UMn4Al8 (I4/mmm): calculated and measured properties

Volume. In the lab it is 15.17 Å³/atom (diffraction). Calculations give 15.58 Å³/atom with DFT (r2SCAN) and 14.97 Å³/atom with MACE-MPA-0 (machine-learned potential).

Density. Experiment gives 5.6 g/cm³ (ThMn12 type, X-ray density). Calculations give 5.52 g/cm³ with DFT (r2SCAN).